fcc iridium; LDA; volume per atom 13.8 Å3/atom [measured: volume 14.15 Å³/atom (diffraction)]
BGaP2 (space group R3m); r²SCAN; frequency of the lowest Γ-point optical mode (negative values denote imaginary frequencies) 127.4 cm⁻¹